Simulation summary

Compound; Space group; Case; Method; γel [mJ/(mol K²)]; expt.
LaPtPdIn; P63mc, no. 186; -; PBEsol+DMFT; 4.892; -
LaPdGa2Ge; Imm2, no. 44; -; PBEsol+DMFT; 2.495; -
Y3NiLi2Al3; P-62m, no. 189; -; PBEsol+DMFT; 23.688; -
RhCo4(0 0 1) surface; I4/mmm, no. 139; 8.7 Å thick; PBEsol+DMFT; 127.50; -
ScNbP; Pnma, no. 62; -; PBEsol+DMFT; 3.501; -
WRu4NiAl2; R-3m; -1.2% biaxial strain in the (10-10) plane; PBEsol+DMFT; 15.744; -
Nb2WSi6; C222; -; PBEsol+DMFT; 6.831; -
Ir4Pt4CuNi5; P-1, no. 2; -; PBEsol+DMFT; 69.62; -
RhIr8; I4/mmm, no. 139; -; PBEsol+DMFT; 20.673; -
Hf2CoSn; P21/m, no. 11; -; PBEsol+DMFT; 9.284; -
Pt3AgRh4; P2/m; -; PBEsol+DMFT; 31.520; -
Sc3Ru2Co; P4/mmm, no. 123; -; PBEsol+DMFT; 9.594; -
Mn3Si; Pm-3n; -; PBEsol+DMFT; 36.424; Mn3Si (Fm-3m): Sommerfeld coefficient 68.8 mJ/(mol K²) (roughly, at low temperatures, from the heat capacity, on a polycrystal)
Co2PtCu2; R-3m, no. 166; constrained to the Co2NiCu2 lattice; PBEsol+DMFT; 38.030; -
iron disilicide (FeSi2); P4/mmm, no. 123; -; PBEsol+DMFT; 2.532; -
La2Fe17; R-3m, no. 166; ε_biax = -1% in the (0001) plane; PBEsol+DMFT; 299.1; -